Benchmark for ThCr2Si2-type BaRu2As2

Lattice constant c
- measured: 12.25 Å (ThCr2Si2-type tetragonal, 300 K, powder XRD)
- calculated, DFT-r2SCAN: 12.4 Å
- calculated, DFT-PBE: 12.33 Å
- calculated, DFT-PBEsol: 12.05 Å

Heat capacity at 300 K
- measured: 120 J/(mol K) (heat capacity, polycrystal, 295 K, PPMS calorimetry)
- calculated, PET-OMAD-S (machine-learned potential): 118.5 J/(K mol BaRu2As2)
- calculated, DFT-PBEsol: 119.5 J/(K mol BaRu2As2)

Debye temperature
- measured: 271 K (ThCr2Si2-type tetragonal, ceramic, calorimetric, low-temperature heat capacity)
- calculated, PET-OMAD-S (machine-learned potential): 269.3 K
- calculated, DFT-r2SCAN: 281 K
- calculated, DFT-PBEsol: 290.3 K